Table 7. Electron affinity of some elements
Element	EA (kJ/mol)
K	48
Ca	2.4
Sc	17
Ti	7.3